{"compound": "Ba2Br6KNa", "space_group": "R3", "method": "r²SCAN+SOC", "V/N [Å^3/atom]": 39}
{"compound": "CoGePt", "space_group": "F-43m", "method": "PET-OMat-S (machine-learned potential)", "V/N [Å^3/atom]": 15}
{"compound": "GaRh3", "space_group": "Fm-3m", "method": "GGA-PBEsol", "V/N [Å^3/atom]": 14}
{"compound": "Ca4CdSn2", "space_group": "R-3m", "method": "PET-MAD-S 1.6 (machine-learned potential)", "V/N [Å^3/atom]": 31}
{"compound": "tetragonal iron hemiboride", "space_group": "I4/mcm", "method": "r²SCAN", "V/N [Å^3/atom]": 9, "observed": "volume = 9.24 Å³/atom (diffraction)"}
{"compound": "Ge2LuTh", "space_group": "Cmcm", "method": "r²SCAN", "V/N [Å^3/atom]": 25}
{"compound": "AsIn5Sb4", "space_group": "Imm2", "method": "GGA-PBEsol", "V/N [Å^3/atom]": 33}
{"compound": "Ag2GePSr", "space_group": "I4mm", "method": "LDA", "V/N [Å^3/atom]": 19}
{"compound": "Ag4In3", "space_group": "I4/mmm", "system": "pressurized to 10 GPa", "method": "GGA-PBEsol", "V/N [Å^3/atom]": 18}
{"compound": "Cu3HSi", "space_group": "Pm-3m", "method": "GGA-PBEsol", "V/N [Å^3/atom]": 10}
{"compound": "BaCa2Mg3", "space_group": "P4/mmm", "method": "r²SCAN", "V/N [Å^3/atom]": 35}
{"compound": "GeNi5Si", "space_group": "P4/mmm", "system": "(110) biaxial strain, ε = -1%", "method": "PET-OMat-S (machine-learned potential)", "V/N [Å^3/atom]": 12}
{"compound": "C6H10Te6", "space_group": "C2", "system": "pressurized to 6 GPa", "method": "rVV10", "V/N [Å^3/atom]": 13}
{"compound": "Br6EuPt", "space_group": "C2/c", "method": "r²SCAN+rVV10", "V/N [Å^3/atom]": 28}
{"compound": "BeNa2Si5", "space_group": "I-42d", "method": "r²SCAN", "V/N [Å^3/atom]": 18}
{"compound": "AsBe2Cs2P", "space_group": "Cm", "method": "r²SCAN+rVV10", "V/N [Å^3/atom]": 28}
{"compound": "AgLuSe3Sr", "space_group": "Cmcm", "method": "HSE06", "V/N [Å^3/atom]": 25}
{"compound": "BaAsS2", "space_group": "C2", "method": "r²SCAN+rVV10", "V/N [Å^3/atom]": 28}
{"compound": "AgPdPt2", "space_group": "P4/mmm", "method": "r²SCAN", "V/N [Å^3/atom]": 16}
{"compound": "MoSi", "space_group": "P213", "method": "TPSS", "V/N [Å^3/atom]": 14}
{"compound": "TiMo8", "space_group": "I4/mmm", "method": "SG4", "V/N [Å^3/atom]": 15}
{"compound": "Al3P2Sb", "space_group": "Cm", "method": "r²SCAN+SOC", "V/N [Å^3/atom]": 23}
{"compound": "Cs2F6LiNi", "space_group": "C2/m", "method": "r²SCAN+U", "V/N [Å^3/atom]": 17}
{"compound": "FeO4", "space_group": "I-42m", "system": "pressurized to 6 GPa", "method": "r²SCAN+rVV10", "V/N [Å^3/atom]": 11}
{"compound": "Ag2ZnHfTe4", "space_group": "I-42m", "method": "HSE06", "V/N [Å^3/atom]": 32}
{"compound": "In3GaN2As2", "space_group": "Amm2", "method": "GGA-PBEsol", "V/N [Å^3/atom]": 20}
{"compound": "Cd4HgSe6Zn", "space_group": "P1", "method": "GAM", "V/N [Å^3/atom]": 31}
{"compound": "GaAlB6N8", "space_group": "Pmm2", "system": "at 1 GPa", "method": "r²SCAN+rVV10", "V/N [Å^3/atom]": 10}
{"compound": "CdHgMgTe4Zn", "space_group": "Cm", "method": "r²SCAN+D4+SOC", "V/N [Å^3/atom]": 33}
{"compound": "GeSi4Sn5", "space_group": "Imm2", "method": "GGA-PBEsol", "V/N [Å^3/atom]": 27}
{"compound": "As4BGa7In4P8", "space_group": "Fmm2", "method": "PET-OMat-S (machine-learned potential)", "V/N [Å^3/atom]": 23}
{"compound": "CrLiO4Pd", "space_group": "Imma", "method": "r²SCAN+U", "V/N [Å^3/atom]": 11}